DFT results

DFT (r2SCAN) predicts that rubidium samarium oxide (RbSmO2) in R-3m has an avg. Bader vol. (Rb) of 23.9 Å³, an avg. Bader vol. (Sm) of 16.0 Å³ and an avg. Bader vol. (O) of 16.4 Å³. DFT (r2SCAN) gives Hf3MoC4 in R-3m a formation energy from the elements of -0.80 eV atom⁻¹. Experiment gives CsSb2S4 (P-1) a band gap of 2.05 eV (experimental gap quoted from McCarthy and Kanatzidis). hybrid DFT (HSE06) gives CsSb2S4 in P-1 a calculated band gap of 2.13 eV. DFT (r2SCAN) predicts that the Mg-Cu-Zn compound Mg3Cu4Zn2 in C2/m has an avg. Bader vol. (Mg) of 6.3 Å³, an avg. Bader vol. (Cu) of 18.8 Å³ and an avg. Bader vol. (Zn) of 18.5 Å³. r2SCAN+rVV10 predicts that La2Ge2Bi in Cmmm has a ρλ product along the least favorable axis of 38.7 ×10⁻¹⁶ Ω m². r2SCAN+rVV10 predicts that GeTaF7 in P21 has a spontaneous polarisation of 22.0 μC/cm², a switching energy barrier ΔE (upper limit) of 4.6 meV per atom, a polar double-well depth (upper bound) of 4.6 meV per atom, an intrinsic coercive field E_c (upper bound) of 3.9 MV/cm and a nonpolar reference energy per atom above the polar state of 4.6 meV per atom. DFT (r2SCAN) predicts that the Ca-Mg-Ni compound CaMg3Ni2 in P6/mmm has an unscreened Drude ħω_p of 4.75 eV, a lowest of the three principal unscreened plasma energies of 3.95 eV, a lowest plasmon excitation energy of 10.75 eV, a −ε′/ε″ (633 nm) of 0.38, a solar absorptivity of the opaque material of 31 % and a fraction of daylight transmitted by a 10-nm-thick film of 27 %. DFT (r2SCAN) gives the Ba-Rh-Sn compound BaRh2Sn in P63/mmc an imaginary part of the interband dielectric function at 0.5 eV of 34, an imaginary part of the interband dielectric function at 0.75 eV of 33, an imaginary part of the interband dielectric function at 1 eV of 27, an imaginary part of the interband dielectric function at 1.25 eV of 15, an imaginary part of the interband dielectric function at 1.5 eV of 15 and an imaginary part of the interband dielectric function at 2 eV of 12.